DFT results

Compound, Symmetry, Case, observed, Theory, Result
K₂TiNiH₆, P-3m1, -, -, r2SCAN+rVV10, magnetic moment per atom 0.0 μB per atom
CsCrBr₃, C2/c, -, -, r2SCAN+rVV10, vertical energy spacing from the valence band edge to the next band below 1.14 eV; minimum energy separation to the next conduction band for states near the CBM 1.80 eV; minimum splitting between the top two valence bands near the VBM 0.95 eV
Rb₃AuPb₂Sn₂, Pmmn, -, -, r2SCAN+rVV10, volume 39 A^3/atom
zinc-blende BP, -, uniaxial strain ε = +2.4% along [111], "unstrained BP (F-43m): band gap = 2.2 eV (powder, optical spectroscopy)", GFN1-xTB (tight binding), calculated energy band gap 2.0 eV
marcasite-type OsP₂, -, uniaxial strain ε = +1% along [100], -, DFT (PBEsol), minimum optical phonon frequency ω_min at the Γ point (imaginary modes negative) 153.9 cm⁻¹
Cs₃Cd₂F₇, P2₁/m, -, -, r2SCAN+rVV10, crystallographic density D_x 5.18 g/cm^3; decomposition energy ΔE_d (compound minus competing phases) 39 meV/atom; cohesive energy 3.70 eV per atom
Sc2MoC2N, Immm, -, -, r2SCAN meta-GGA, magnetic moment per atom 0.0 μB per atom
P₂O₅, P2₁, -, "P2O5 (amorphous): shear modulus = 12.1 GPa, Young's modulus = 31.4 GPa", r2SCAN+rVV10, shear modulus μ 18.2 GPa; elastic modulus 45.7 GPa
Sr2Fe2O5, Pnma, -, -, r2SCAN+U, largest altermagnetic band splitting 0.07 eV; mean altermagnetic spin-splitting energy ⟨ΔE⟩ 0.010 eV; energy of the lowest non-altermagnetic order relative to the lowest altermagnetic order 47.1 meV per magnetic atom
MgSiO₃, -, "slab model of the (100) surface, thickness: approx. 12 Å, indexing: ordered cell", -, DFT (PBE), ionisation energy 7.7 eV
Cs₂SF₆, Pc, -, -, r2SCAN meta-GGA, crystallographic density D_x 3.55 g/cm^3; decomposition energy ΔE_d (compound minus competing phases) 23 meV/atom; cohesive energy 3.34 eV per atom
HfTa3C4, Pm-3m, -, -, r2SCAN meta-GGA, volume 11 A^3/atom
BaZnI, P-3m1, -, -, r2SCAN+rVV10, optical transmission window width above the lowest-energy plasmon 0.00 eV; width of the photon-energy interval showing hyperbolic behaviour 0.59 eV; CIELAB chroma C*_ab 32; CIELAB lightness 61; color coordinate a* 10; b* value 31
Li2HgIn2, I4/mmm, -, -, r2SCAN+rVV10, crystallographic density D_x 7.44 g/cm^3; decomposition energy ΔE_d (compound minus competing phases) 39 meV/atom; cohesive energy 2.14 eV per atom; N(E_F) 0.26 per eV per atom
TlMo₂TcTe₃, P2₁/m, -, -, r2SCAN+rVV10, formation energy from the elements -0.3 eV per atom
Cd₂(BF₄)As, P2₁2₁2₁, -, -, r2SCAN+rVV10, formation energy from the elements -2.1 eV per atom